CeB2C in No. 51 was studied in r2SCAN, where its shear modulus μ equals 133.5 GPa and its E equals 316 GPa.

2H-LiNbS2 in No. 194 (-1.5% uniaxial deformation along [0001]) was studied in PBEsol, where its lowest zone-center optical phonon frequency (negative if imaginary) equals 65.53 1/cm, its average lattice thermal conductivity at 300 K equals 16.20 W/(m·K), its lattice thermal conductivity perpendicular to the c axis at 300 K equals 21.77 W/(m·K) and its mean κ_lat of the monoisotopic crystal at T = 300 K equals 16.51 W/(m·K).

Within r²SCAN+D4, ScOI in C2/m is found to have an electron density-of-states effective mass of 3.75 mₑ, a minimum interband spacing to the next-higher band over near-edge electron states of 0.01 eV, a smallest principal value of the conduction-band effective mass tensor of 0.93 mₑ, an effective electron mass mn* in the direction of largest mass of 44.71 mₑ, an interband spacing to the next-higher band at the electron band edge of 0.03 eV and a m*_DOS,h of 3.19 mₑ.

Within r²SCAN, of the electrons alone, at long wavelengths, NaSeO2F in No. 9 is found to have an optical index n of 1.629 and a birefringence δ of 0.096.

tetragonal PtS was studied in r2SCAN, where its atomic volume equals 18.7 Å³/atom. Experiment gives it a volume of 18.36 Å³/atom (diffraction).

Within r2SCAN, LiAg7 in No. 225 (remark: without LO-TO splitting) is found to have a top zone-centre optical mode of 273 1/cm.

Within optB86b-vdW, 1T-SnS2 is found to have an effective mass of electrons of 0.40 mₑ.

Within PBE, ordered Cd0.5Mg0.5 in No. 187 (with the lattice vectors of CdZn) is found to have a mean NN distance of 2.914 Å and an average Mg-site bond length (12 nearest neighbors) of 3.015 Å.